{"formula": "rutile SnO₂", "sg": "No. 136", "xc": "r²SCAN", "lattice thermal conductivity κa at 300 K from r2SCAN BTE calculations [W/m·K]": 39.24, "b-axis κl at T = 300 K obtained by solving the BTE with the r²SCAN functional [W/m·K]": 39.24, "c-axis phonon thermal conductivity κph at T = 300 K (Boltzmann transport equation, r²SCAN meta-GGA) [W/m·K]": 59.88, "phonon mean free path at which the normalized cumulative κL reaches 0.5 (BTE with r2SCAN, T = 300 K) [nm]": 79.9, "r2SCAN-BTE orientationally averaged lattice thermal conductivity at 300 K in the isotopically pure limit [W/m·K]": 48.75, "relative weight of four-phonon processes in the scattering of heat-conducting phonons at 300 K (r2SCAN Boltzmann transport) [%]": 3.8, "lab value": "thermal conductivity 55 W/(m K) (rutile, in the basal plane), thermal conductivity 98 W/(m K) (along c, 300 K)"}